First-principles data

1. CuAu-ordered Ga$_{0.5}$Al$_{0.5}$N: SevenNet-l3i5 (machine-learned potential) volume 11 Å³/atom
2. tetragonal CuBr (space group I4/m): rev-vdW-DF2 density 4.31 g/cm³, energy above competing phases 130 meV/atom; vs observed: CuBr (γ, F-43m): density 5.26 g/cm³ (X-ray density)
3. PbF2 (space group Fm-3m): PBEsol density 7.965 g/cm³, mean distance to the nearest neighbour 2.551 Å, lattice constant a 5.891 Å, mean distance from the Pb site to its 8 nearest neighbours 2.551 Å; vs observed: density 7658 kg/m³ (cubic, fluorite type (C1)), a = 5.954 Å (fluorite or antifluorite type)
4. half-Heusler ScNiSb (space group F-43m): GW (G0W0 from PBE) calculated band gap 0.7 eV; vs observed: band gap 0.38 eV (Arrhenius fit of resistivity)
5. monoclinic Li$_{2}$Ba$_{2}$Pt$_{13}$Ga$_{2}$ (space group C2/m), spin-unpolarized: r²SCAN density 14.61 g/cm³, cohesive energy 5.15 eV/atom, states at Fermi level 0.498 per eV per atom
6. monoclinic HgTiO$_{3}$ (space group C2/m): r²SCAN net magnetic moment 0.0 μB/atom
7. hexagonal Ba$_{5}$Tl$_{2}$In$_{3}$Pb (space group P-6m2): PBEsol with the coupling to phonons Sommerfeld coefficient γ 16.98 mJ/(mol K²)
8. monoclinic Ba3AsBr3 (space group No. 10): r2SCAN+rVV10 bulk modulus 24 GPa
9. hexagonal Li$_{3}$As (space group P6$_{3}$/mmc), +3% uniaxial deformation along [0001]: PBEsol energy relative to the unstrained cell 3.830 meV/atom, uniaxial stress, positive in tension 2.463 GPa
10. monoclinic HfSnSe$_{2}$Te$_{2}$ (space group Pm): rev-vdW-DF2 volume 29 Å³/atom
11. antiperovskite Ti$_{3}$InC, at the lattice parameters of Ti$_{3}$AlC: LDA lowest optical phonon at the zone centre (negative if imaginary) 180.3 cm⁻¹
12. CaY5CoI10 (space group P1): r2SCAN+U+rVV10 net magnetic moment 0.0 μB/atom
13. trigonal Al$_{6}$As$_{2}$PSb$_{3}$ (space group P31m): r²SCAN bulk modulus 65 GPa
14. trigonal NaMnVF$_{6}$ (space group P-31c): PBE formation energy -2.7 eV/atom
15. CsSr(N3)Cl2 (space group Pm): r2SCAN+rVV10 volume 28 Å³/atom
16. BaSrBr4 (space group Pmc21): r²SCAN electronic permittivity 3.47
17. rhombohedral TaCo$_{3}$B$_{2}$ (space group R-3m), element: Co, temperature: 1200, vacancies: 2: PET-MAD, by classical dynamics (remark: an upper limit) log10 of Co's tracer diffusion coefficient (or its upper limit) at 1200 K with 2% of its sites empty, in dynamics under a universal potential -7.80 cm²/s
18. L10 CoPt: PBE density 15.60 g/cm³, energy above competing phases -9 meV/atom, cohesive energy 5.36 eV/atom, states at Fermi level 1.03 per eV per atom; vs observed: CoPt (phase not stated): density 15.74 g/cm³ (annealed, partially ordered)
19. tetragonal Mn$_{2}$Be (space group I4/mcm): r²SCAN volume 12 Å³/atom
20. ThOs(CN)6 (space group P312): r2SCAN+rVV10 lowest optical vibration 45 cm⁻¹, highest vibration at Γ, with the longitudinal shift 2184 cm⁻¹, total width of the hyperbolic ranges 129 cm⁻¹, lowest polar vibration 45 cm⁻¹
21. triclinic CsHSO4 (space group P1): DD-r2SCANH with spin-orbit coupling excess of the least direct gap over the band gap by DD-r2SCANH 0.00 eV
22. cubic Rb$_{2}$NaTlF$_{6}$ (space group Fm-3m): r²SCAN density 5.01 g/cm³, energy above competing phases -41 meV/atom, cohesive energy 3.67 eV/atom
23. wurtzite ZnSe (space group P63mc): a calculation of effective masses (r2SCAN on HSE06's structure, without spin-orbit coupling) mean hole mass 1.00 mₑ, density-of-states mass of the electrons 0.13 mₑ, electron mass in the lightest direction 0.12 mₑ, electron mass in the heaviest direction 0.14 mₑ, electrons' distance to the next band at their edge 0.96 eV, density-of-states mass of the holes 1.57 mₑ; vs observed: ZnSe (zincblende, F-43m): hole mass 0.6 m_e (300 K), electron mass 0.14 m_e
24. rhombohedral AlBN$_{2}$ (space group R3m): GW (G0W0 from PBE) calculated band gap 4.6 eV